First-principles data

## SrSn2Se4 (space group No. 43)
PBEsol results
remark: it relaxed far from the starting structure
volume per atom: 29.0 Å3/atom
measured: volume 28.99 Å³/atom (293 K, diffraction)

## Ni3PtGa2 (space group Cmmm)
r2SCAN results
average Bader charge of Ni: -0.05 e
average Bader charge of Pt: -0.88 e
average Bader charge of Ga: 0.52 e

## Li5Mn3Ti2O10 (space group P-1)
r2SCAN+U results
calculated smallest direct band-gap energy Eg,dir: 1.05 eV

## V2CuAl (space group No. 11)
r2SCAN results
elastic stiffness C44: 126 GPa
elastic stiffness C66: 102 GPa

## MnAg2AuS4 (space group No. 121)
PBEsol results
volume per atom: 20.4 Å3/atom

## MgLa2Zn4In3 (space group No. 21), Ag substituting for In (4-fold site), 1 in 9
r2SCAN results
ΔE_sub: 0.94 eV

## Ti6PdSn (space group P3)
r2SCAN results
E_form: -0.36 eV/atom

## MnPd2F8 (space group No. 15)
r2SCAN+U results
maximum local spin magnetic moment μ_spin within a sphere: 3.28 μB

## TlRe3S4Cl2 (space group No. 2)
r2SCAN+rVV10 shifted to the HSE06 gap results
calculated absorption edge offset above Eg: 0.27 eV
photon energy at which the direct absorption coefficient reaches 10 μm⁻¹: 2.98 eV
absorption coefficient at 589 nm from direct transitions: 0.00 per μm
limiting efficiency of a 0.5-micrometre-thick solar cell based on the direct absorption spectrum: 8.0 %

## Sr6CaHf(BO3)6 (space group No. 148)
r2SCAN results
ω_max: 1379 cm-1
maximum ωLO(Γ): 1379 cm-1
average phonon frequency ⟨ω⟩: 466 cm-1
Debye temperature ΘD based on the mean phonon frequency ⟨ω⟩: 894 K
largest phonon DOS gap: 196 cm-1
vibrational zero-point energy: 86.6 meV per atom

## amorphous Fe79B12Si9
r2SCAN results
remark: a learned potential made the glass
density: 7.154 g/cc
average coordination number: 12.275
bond length (mean): 2.512 Å
energy of formation ΔEf: -0.001 eV/atom

## Ag12SnTe7 (space group No. 148)
r2SCAN+rVV10 results
Ag 4d electron count per atom (filled states): 9.9
silver 4d band centre (filled states only, valence band top at zero): -4.75 eV
Sn 5s electron count per atom (filled states): 1.8
tin 5s band centre (filled states only, valence band top at zero): -6.29 eV
Sn 5p electron count per atom (filled states): 2.0
Te 5s electron count per atom (filled states): 1.8

## BaAg3In2 (space group No. 191)
r2SCAN results
reflectance at 450 nm: 61 %
reflectance at 550 nm: 69 %
reflectance at 633 nm: 69 %
reflectance at 650 nm: 68 %

## AgCuRuO4 (space group Imma)
r2SCAN+U results
Ru-site Vzz: 5.91 ×10²¹ V/m²
EFG asymmetry parameter η at the Ru site: 0.90
Ru quadrupolar coupling magnitude: 65.8 MHz
highest-frequency Ru NQR line: 17.7 MHz

## Li3VSe4 (space group No. 215)
r2SCAN+rVV10 results
electron effective mass m*: 2.40 mₑ

## half-Heusler LiMgP (space group F-43m)
AFQMC on the volume (with the RPA's size correction) results
auxiliary-field QMC bulk modulus B: 56.3 GPa
volume from auxiliary-field quantum Monte Carlo: 17.76 Å3/atom
AFQMC volume correction: -0.2 %